We ran r²SCAN+rVV10 on cubic Rb₂Se (110) with a tetragonal AgInS₂ (110) overlayer and found that its interface separation energy is 0.788 J/m², its shortest interatomic distance across the interface is 2.57 Å and its interface dipole potential is 2.32 eV.
We ran HSE06 + SOC on electrons in Ga5As3S3 (Pmm2) and found that its thermoelectric power at 300 K and a carrier density of 1e+18 cm⁻³ is -270 uV/K, its thermoelectric power at 300 K and a carrier density of 1e+19 cm⁻³ is -115 uV/K and its thermoelectric power at 300 K and a carrier density of 1e+20 cm⁻³ is -50 uV/K.
We ran r²SCAN+rVV10 on PuU₃Rb₄Te₈ (R3̄m) and found that its magnetisation μ_0M is 0.26 T and its spin polarisation at the Fermi level is 100 %.
When Cu₂Zn(SO₃)₂·2H₂O (P2₁/c) is calculated with r²SCAN, the principal EFG component V_zz at the Cu site is 2.70 ×10²¹ V/m², the η_Q(Cu) is 0.87, the abs(C_Q) for Cu is 14.4 MHz, the highest nuclear quadrupole resonance frequency of copper is 8.04 MHz, the principal EFG component V_zz at the Zn site is -5.18 ×10²¹ V/m² and the η_Q(Zn) is 0.40.
In experiments on In2Na2GeSe6 (Cc), the band gap is 2.47 eV (powder, UV-vis-NIR diffuse reflectance). When In₂Na₂GeSe₆ (Cc) is calculated with r²SCAN + SOC, the electronic band gap at the r2SCAN+SOC level is 1.78 eV.
We ran r²SCAN+rVV10 on KPCl₆ (F4̄3m) and found that its E(VB) − E(VB−1) is 0.00 eV.
We ran r²SCAN+U and HSE06 on BaTi₂P₄O₁₄ (C2/c) and found that its frequency ω of the strongest infrared-active mode is 1093 1/cm, its integrated molar absorption coefficient of the strongest IR band is 3382 km/mol, its total integrated IR intensity is 19033 km/mol and its max. polar LO freq. is 1241 1/cm.
We ran WC on ReB2-type RuB₂ (P6₃/mmc) (remark: doubtful: it includes the strain energy of another functional's geometry) and found that its heat of formation is -0.33 eV atom⁻¹.
When a gallium vacancy defect in GaCdSbSe (R3m) (under the most favorable growth conditions for the defect) is calculated with r²SCAN+rVV10 with HSE06 band edges (remark: further charges may be stable), the formation energy ΔE_f with the Fermi level at the center of the bandgap is 2.17 eV.
When A15 OsNb₃ is calculated with r²SCAN, the bulk elastic modulus is 237 GPa.
We ran r²SCAN on AgAlSbS4 (Imma) and found that its DOS at the Fermi level (SOC included) is 0.31 per eV per atom.
When C₂₆H₃₂N₂O₂ (P1) is calculated with r²SCAN+rVV10, the energy above hull (E_hull) is 152 meV atom⁻¹, the cohesive energy is 4.80 eV atom⁻¹ and the mass density is 1.25 g/cm^3.
We ran r²SCAN on Sc₆SiS₅ (C2/m) and found that its ρ × λ (worst axis) is 16.7 ×10⁻¹⁶ Ω m².
When CoCr₂ (Fd3̄m) is calculated with r²SCAN, the volume per atom is 11.2 Å³/atom.
We ran r²SCAN on Sc₂KF₇ (Cmmm) (remark: without LO-TO splitting) and found that its ω_max(Γ) is 545 1/cm.
When Ru₆V₃Nb (P2₁/m) is calculated with r²SCAN, the heat of formation is -0.28 eV atom⁻¹.
We ran r²SCAN+rVV10 on cubic GaAs (100) with a cubic Cu₃TaS₄ (100) overlayer, lattice match 2 and found that its interface separation energy is 0.850 J/m², its shortest interatomic distance across the interface is 2.33 Å and its interface dipole potential is 0.991 eV.
When MgK₂RbCl₅ (Immm) is calculated with r²SCAN+rVV10, the heat of formation is -2.29 eV atom⁻¹.
When Co28Ni (I-43m) is calculated with r²SCAN, the closest Co–Co contact distance is 2.20 Å and the nearest-neighbour Co–Ni distance is 2.65 Å.
We ran r²SCAN+rVV10 on ordered Cs₃AuI₁.₅Br₀.₅ (C2/m) and found that its heat of formation is -1.28 eV atom⁻¹.
When BaSi₆ON₈ (Imm2) is calculated with r²SCAN, the mean Bader atomic volume of barium is 25.8 Å³, the mean Bader atomic volume of silicon is 3.1 Å³, the mean Bader atomic volume of oxygen is 13.8 Å³ and the mean Bader atomic volume of nitrogen is 16.6 Å³.
When PuScTl₂S₄ (P2/m) is calculated with r²SCAN+rVV10, the mean Bader atomic volume of thallium is 28.9 Å³, the mean Bader atomic volume of scandium is 10.5 Å³, the mean Bader atomic volume of plutonium is 20.0 Å³ and the mean Bader atomic volume of sulfur is 27.7 Å³.
We ran SevenNet-0 (machine-learned potential) on stannite Cu2ZnGeS4 (I-42m) and found that its volume per atom is 19.1 Å³/atom.
When B2 MnNi (Pm-3m) is calculated with r²SCAN, the CIE 1976 lightness is 74, the color coordinate a* is 1, the CIE 1976 b* coordinate is 12 and the metric chroma C*_ab is 12.
When undoped MoNiO4 (monoclinic alpha-MoNiO4, C2/m) is measured, the band gap is 2.35 eV (powder, UV-Vis absorption). We ran WC on molybdenum-site tantalum (site 1 of 2) in alpha-MoNiO₄ (C2/m) (1/4 substitution) and found that its computed width of the largest electronic gap close to E_F is 0.569 eV and its computed E_LUMO − E_HOMO is 0.000 eV.
We ran r²SCAN + SOC on La2CoGeN (P21/m) and found that its MAE/V is 0.90 MJ/m³, its MCA energy is 0.59 meV per magnetic atom and its μ₀M_spin is 0.16 T.
Measurements on unstrained AgInO2 (3-layer polytype, R-3m) find a smallest direct gap of 3.0 eV (powder, diffuse reflectance). When delafossite AgInO2 (R-3m) (-3% biaxial strain in the (11-20) plane) is calculated with M06-SX, the computed minimum direct band gap is 3.220 eV.
When C5H16NO5P (P-1) is calculated with r²SCAN+rVV10, the computed lowest direct bandgap is 5.85 eV.
When Al₂W₃Si₄ (C2) is calculated with r²SCAN, the bulk elastic modulus is 215 GPa.
We ran HSE06 + SOC on holes in AlTaO4 (Pbcn) and found that its thermoelectric power at 900 K and a carrier density of 1e+18 cm⁻³ is 807 uV/K, its thermoelectric power at 900 K and a carrier density of 1e+19 cm⁻³ is 608 uV/K, its thermoelectric power at 900 K and a carrier density of 1e+20 cm⁻³ is 411 uV/K and its thermoelectric power at 900 K and a carrier density of 1e+21 cm⁻³ is 218 uV/K.
When BeLiSb (P6₃mc) is calculated with r²SCAN, the max. polar LO freq. is 461 1/cm.
We ran r²SCAN on Zn₅Pt₃Sr₂ (Ibam) and found that its DOS at the Fermi level (SOC included) is 0.44 per eV per atom.